First-principles data

Calculations on tetragonal Sr2NiSbO6 (space group I4/m, tetragonal) (u: 12.0, double counting: following, kelvin: 600) with PBEsol+DMFT at 600 K with U = 12 eV yield a DMFT magnetic-ion character of the band-edge states (lesser of the two edge values, 0 if there is no gap or a broad band defines it) of 0.0 %.
With DFT-PBEsol, we obtain for cubic ZnS (-1% biaxial strain in the (001) plane) a lowest optical phonon frequency at Γ (imaginary shown as negative) of 283.2 1/cm, a mean phonon thermal conductivity κ_ph at a temperature of 300 K of 44.19 W/(m·K), a 300 K lattice thermal conductivity (LTC) transverse to the c axis of 43.57 W/(m·K), a κ_L along the c axis at 300 K of 45.42 W/(m·K) and a direction-averaged lattice contribution to the thermal conductivity at 300 K with every element isotopically pure of 51.62 W/(m·K). Experimentally, unstrained ZnS (F-43m) has a thermal conductivity of 27 W/(m K) (m-ZnS grade). Experimentally, unstrained ZnS (zincblende, F-43m) has a thermal conductivity of 26.4 W/(m K) (273 K, natural mineral) and a thermal conductivity of 0.26 W/(cm K) (300 K).
Calculations on a (11-20)-oriented trigonal Ti3AlN4 surface (space group P3m1, trigonal) (8.0 Å film) with DFT-PBEsol yield a calculated energy band gap of 0.00 eV.
Calculations on marcasite-type FeSe2 (space group Pnnm, orthorhombic) (at 4 GPa) with DFT-HSE06 yield a calculated direct band gap of 2.104 eV.
With PET-OMAD-S (machine-learned potential), we obtain for In2AlN2As (space group I-4m2) a bulk modulus B_0 of 111 GPa.
With DD-r2SCANH with spin-orbit coupling, we obtain for rhombohedral CsSbCl6 (space group R-3m, rhombohedral) a DD-r2SCANH minimum direct gap minus fundamental gap of 0.00 eV.
Calculations on tetragonal Cd2TeSe (space group P-4m2, tetragonal) with r2SCAN with spin-orbit coupling yield an E_g (r2SCAN+SOC) of 0.75 eV and a non-trivial energy gap calculated with r2SCAN of 0.00 eV.
Calculations on hexagonal diamond Si with GW (G₀W₀@PBE) yield a calculated direct band gap of 1.649 eV. Experiment gives Si (Fd-3m) a smallest direct gap of 3.43 eV (0 K, at zone centre).
With DFT-r2SCAN, we obtain for half-Heusler LiCdP (space group F-43m) a r2SCAN-calculated ε_inf of 9.23.
Calculations on Li2MgH4 (space group I4/mmm) with r2SCAN+rVV10 yield a ΔH_f of -0.26 eV/atom.
With DFT-r2SCAN, we obtain for orthorhombic Sr2Rh5B4 (space group Fmmm, orthorhombic) a density ρ of 7.75 g/cm³, an E_compound − E_competing phases of 1 meV per atom, a cohesive energy of 5.67 eV/atom and a N(E_F) of 0.43 per eV per atom.
With DFT-r2SCAN, we obtain for tetragonal K5AuSn4 (space group I-4, tetragonal) a density ρ of 3.65 g/cm³, an E_compound − E_competing phases of 46 meV per atom and a cohesive energy of 2.40 eV/atom.
Calculations on orthorhombic MnRhSi (space group Pnma, orthorhombic) with PBEsol+DMFT at 600 K with a fixed double counting, paramagnetic yield a band gap of the paramagnetic state from DMFT of 0.0 eV, a largest equal-time local moment ⟨m_z²⟩^(1/2) from dynamical mean-field theory (DMFT) of 3.62 μ_B and a max. long-lived local moment m_z (DMFT, PM phase) of 3.4 μ_B.
With r2SCAN+D4, we obtain for monoclinic HfNI (space group P2_1/m, monoclinic) (remark: without LO-TO splitting) a highest-frequency Γ mode without LO–TO splitting of 775 1/cm.
With DFT-r2SCAN, we obtain for monoclinic LiInS2 (space group Pm, monoclinic) a gravimetric O2 uptake in the first step of 13.8 %.
Calculations on PaFe4P12 (space group Im-3) with DFT-r2SCAN yield a density ρ of 5.88 g/cm³ and a cohesive energy of 4.42 eV/atom.
Calculations on SrGa2GeO6 (space group C2/m) with DFT-HSE06 yield a ΔH_f of -2.13 eV/atom.
With DFT-PBEsol, we obtain for tetragonal SnGe4C (space group I-4m2, tetragonal) an electronic DOS in a window of about ±0.2 eV centered on the Fermi energy of 0.246 states/eV per atom.
With WC, we obtain for rhombohedral FeIrCo12 (space group R-3, rhombohedral) (remark: doubtful: it includes the strain energy of another functional's geometry) a ΔH_mix relative to IrCo6 (R-3) and FeCo6 (R-3) of -0.027 meV per atom.
With DFT-r2SCAN, we obtain for Ca2YH7 (space group Imm2) a density ρ of 2.63 g/cm³, an E_compound − E_competing phases of 48 meV per atom and a cohesive energy of 3.10 eV/atom.
With DFT-r2SCAN, we obtain for rhombohedral Na5Sr4Nb7O24 (space group R3, rhombohedral) a magnetic moment of 0.00 μ_B/atom.
With PET-OMat-S (machine-learned potential), we obtain for tetragonal PtCuAl2 (space group P4/mmm, tetragonal) a lowest optical phonon frequency at Γ (imaginary shown as negative) of 79.73 1/cm.
With DFT-PBE, we obtain for rhombohedral Ba2SrV2O8 (space group R-3m, rhombohedral) a density ρ of 4.78 g/cm³, an E_compound − E_competing phases of 13 meV per atom and a cohesive energy of 6.04 eV/atom.
With PET-OMAD-S (machine-learned potential), we obtain for the (001) surface of Ta2NbGe6 (space group C222) (6.8 Å film) an E_surf of 1.81 J/m².
Calculations on rhombohedral MgAl2S4 (space group R3m, rhombohedral) with DFT-r2SCAN yield a ΔH_f of -1.35 eV/atom.
Calculations on rock-salt PbS with LAK yield a V/N of 28.1 A^3/atom. When it is measured, the volume is 26.06 Å³/atom (250 K, diffraction).
With DFT-PBEsol, we obtain for rock-salt ScS (space group Fm-3m) (remark: without LO-TO splitting) a highest-frequency Γ mode without LO–TO splitting of 326 1/cm.
With DFT-r2SCAN, we obtain for LaAg (space group Pnma) a ΔH_f of -0.27 eV/atom.
Calculations on SrGaGeH (space group P3m1) with HSE06@PBE yield a calculated direct band gap of 1.206 eV.
With DFT-r2SCAN, we obtain for tetragonal Ni2AlSi (space group P4/mmm, tetragonal) a resistivity ρ at 300 K of 7.5 μΩ·cm.
Calculations on a two-dimensional (2D) nanosheet of rhombohedral GeBi2Te4 (space group R-3m, rhombohedral) (2 layers) with DFT (LDA) yield a cleaving energy of 0.30 J/m².
Calculations on tetragonal Pb2NbTiO6 (space group P4/mmm, tetragonal) with DFT-PBE yield a lowest optical phonon frequency at Γ (imaginary shown as negative) of -36.68 1/cm.